{"compound": "Ca2AgFeO3Se", "space_group": "P4/nmm", "system": "neutral Ag vacancy, Ag-rich", "method": "DFT (r2SCAN)", "remark": "Another defect let the crystal relax to a form that is 8 meV per atom lower, so the crystal is unstable at 0 K, and these numbers are for the undistorted form", "formation energy [eV]": 0.11}
{"compound": "ZnSiAsP", "space_group": "I2₁2₁2₁", "method": "DFT (r2SCAN)", "r2SCAN high-frequency relative permittivity": 10.18}
{"compound": "Ba₆Pt₂Zn", "space_group": "P-31m", "method": "DFT (r2SCAN)", "NN Ba–Pt separation [Å]": 3.14, "NN Ba–Zn separation [Å]": 3.47}
{"compound": "BaAu₂As₂", "space_group": "P2₁/m", "method": "DFT (r2SCAN)", "real part ε1 of the complex permittivity for 633 nm light": 1.8, "imaginary part of the relative permittivity at 633 nm": 13}
{"compound": "ZrAuCl₆", "space_group": "P-1", "method": "HSE06+D3(BJ)", "heat of formation [eV per atom]": -1.26}
{"compound": "AuNpO2(TeO3)2", "space_group": "C2/m", "method": "r²SCAN+rVV10 shifted to the HSE06 gap", "calculated absorption onset relative to the band gap [eV]": 0.02, "optical absorption edge at 10 μm⁻¹ (direct transitions only) [eV]": 1.57, "direct optical absorption coefficient α at λ = 589 nm [per μm]": 6.6, "ideal solar cell efficiency for a 0.5 μm thick absorber with direct absorption only [%]": 30.4}
{"compound": "La2RhPt3As4", "space_group": "P-4m2", "method": "DFT (r2SCAN)", "unscreened intraband plasma energy [eV]": 3.50, "lowest principal unscreened plasma frequency [eV]": 2.78, "lowest bulk plasmon energy [eV]": 13.63, "solar absorptance αs (opaque) [%]": 48, "visible light transmittance of a 10 nm film [%]": 28, "bandwidth of hyperbolic dispersion [eV]": 0.00}
{"compound": "VPd9Zn2", "space_group": "P4/mmm", "method": "DFT (r2SCAN)", "magnitude of CQ(Zn) [MHz]": 1.03, "highest nuclear quadrupole resonance frequency of zinc [MHz]": 0.308}
{"compound": "Ag9ZnAl2", "space_group": "P4/mmm", "method": "DFT (r2SCAN)", "first-neighbor distance r(Ag–Ag) [Å]": 2.86, "NN Ag–Al separation [Å]": 2.86, "NN Ag–Zn separation [Å]": 2.86}
{"compound": "Tl₂BaSn₂S₄", "space_group": "C2/m", "method": "r²SCAN+rVV10", "E above hull [meV atom⁻¹]": 76, "cohesive energy [eV per atom]": 3.77, "mass density [g cm⁻³]": 5.75, "formation energy with SOC [eV per atom]": -0.836}
{"compound": "MoAlB MAB phase", "method": "DFT (r2SCAN)", "superconducting critical temperature Tc at μ* = 0.10 [K]": 0.00, "superconducting critical temperature Tc at μ* = 0.16 [K]": 0.00}
{"compound": "LiGd₂Ru", "space_group": "Fm-3m", "method": "DFT (r2SCAN)", "mean Bader effective charge QB of Li [e]": 0.82, "mean Bader effective charge QB of Gd [e]": 0.99, "mean Bader effective charge QB of Ru [e]": -2.79}
{"compound": "LaIr2As2", "space_group": "P4/nmm", "method": "DFT (r2SCAN)", "mean imaginary part of the interband dielectric function from 800 to 2500 nm": 23}
{"compound": "HgIF", "space_group": "P21/m", "method": "r²SCAN+rVV10", "average electron effective mass [m_0]": 0.25}
{"compound": "In2B5P3As4", "space_group": "R3m", "method": "DFT (LDA)", "heat of formation [eV per atom]": 0.10}
{"compound": "CoFeRhO4", "space_group": "P4122", "method": "r²SCAN+U", "NN Co–O separation [Å]": 1.97, "NN Fe–O separation [Å]": 2.03, "NN Rh–O separation [Å]": 2.05}
{"compound": "N", "space_group": "C2221", "method": "HSE06+D3", "remark": "doubtful: two programs disagree under rVV10", "volume per atom [Å³ per atom]": 21.2}
{"compound": "spinel Lu₂MgSe₄ (311)", "method": "r²SCAN+rVV10", "surface formation energy [J/m2]": 0.85}
{"compound": "CsAuC2", "space_group": "P4/mmm", "method": "QSGW", "calculated Eg (direct) [eV]": 4.523}
{"compound": "Tl2Cd3Cl8", "space_group": "C2/m", "method": "r²SCAN+rVV10", "E above hull [meV atom⁻¹]": 42, "cohesive energy [eV per atom]": 2.83, "mass density [g cm⁻³]": 4.51, "formation energy with SOC [eV per atom]": -1.320}
{"compound": "CsMg₂Cd₂P₃", "space_group": "R-3m", "method": "DFT (LDA)", "calculated Eg (direct) [eV]": 0.693}
{"compound": "Tl₂SiSe₃", "space_group": "P-1", "method": "HSE06+SOC", "thermopower S (undoped, best-conducting direction, 900 K) [μV/K]": 186, "zero-doping Seebeck coefficient at 900 K in the second most conductive principal direction [μV/K]": -20, "undoped Seebeck coefficient along the third-best conducting direction at 900 K [μV/K]": -806}
{"compound": "Ag2Mg2TeO6", "space_group": "C2/m", "method": "DFT (r2SCAN)", "electric field gradient Vzz at Ag [×10²¹ V/m²]": -18.7, "asymmetry parameter of the electric field gradient at Ag": 0.07, "electric field gradient Vzz at Mg [×10²¹ V/m²]": 1.12, "asymmetry parameter of the electric field gradient at Mg": 0.24, "magnitude of CQ(Mg) [MHz]": 5.40, "highest nuclear quadrupole resonance frequency of magnesium [MHz]": 1.60}
{"compound": "Cs3NaU3Se8", "space_group": "R-3m", "method": "r²SCAN+rVV10", "magnetisation μ0M [T]": 0.14}
{"compound": "Sc₃OCl₇", "space_group": "P3m1", "method": "r²SCAN+rVV10 shifted to the HSE06 gap", "static index of refraction (electronic only)": 1.86, "optical permittivity ε_opt": 3.47, "refractive index n (λ = 589 nm)": 1.90, "double refraction at long wavelengths": 0.079, "refractive-index anisotropy at 589 nm": 0.087, "constringence": 31}
{"compound": "orthorhombic MoO₃(100) on tetragonal Mg₂NF(001)", "method": "r²SCAN+rVV10 with HSE06 band edges", "barrier height for holes going from MoO₃ to Mg₂NF [eV]": -1.61, "barrier height for electrons going from Mg₂NF to MoO₃ [eV]": -2.08}
{"compound": "SiAsSe₃", "space_group": "R-3", "system": "point defect v_As×, As-rich limit", "method": "r²SCAN+rVV10", "E_f (unrelaxed) [eV]": 2.48}
{"compound": "Sr₂Cu (101)", "space_group": "I4/mcm", "system": "film thickness 5.1 Å", "method": "DFT-PBEsol", "density of states within about 0.2 eV of the Fermi energy [states/eV per atom]": 0.882}
{"compound": "HoCo₃B₂", "space_group": "P6/mmm", "system": "+1.5% [11-20] uniaxial strain", "method": "OFR2", "magnetic moment [μ_B/atom]": 0.71, "measured": "unstrained HoCo3B2 (P6/mmm): saturation moment per atom = 1.627 μB (magnetization at 4.2 K up to 7 T)"}
{"compound": "CaTaO2N", "space_group": "Pmc21", "method": "DFT (r2SCAN)", "optical permittivity ε_opt": 6.09, "ionic dielectric constant": 56.0, "n": 2.47, "birefringence magnitude": 0.423, "reflectivity below the band gap": 0.179, "electronic dipole polarizability [Å³ per formula unit]": 9.22}
{"compound": "N2S4O2", "space_group": "P-1", "method": "r²SCAN+rVV10 shifted to the HSE06 gap", "static index of refraction (electronic only)": 2.07, "optical permittivity ε_opt": 4.30, "refractive index n (λ = 589 nm)": 2.21, "double refraction at long wavelengths": 0.759, "refractive-index anisotropy at 589 nm": 0.967, "constringence": 8.8}
{"compound": "Er₂OsAl₃", "space_group": "P6₃/mmc", "method": "DFT (r2SCAN)", "volume per atom [Å³ per atom]": 18.6}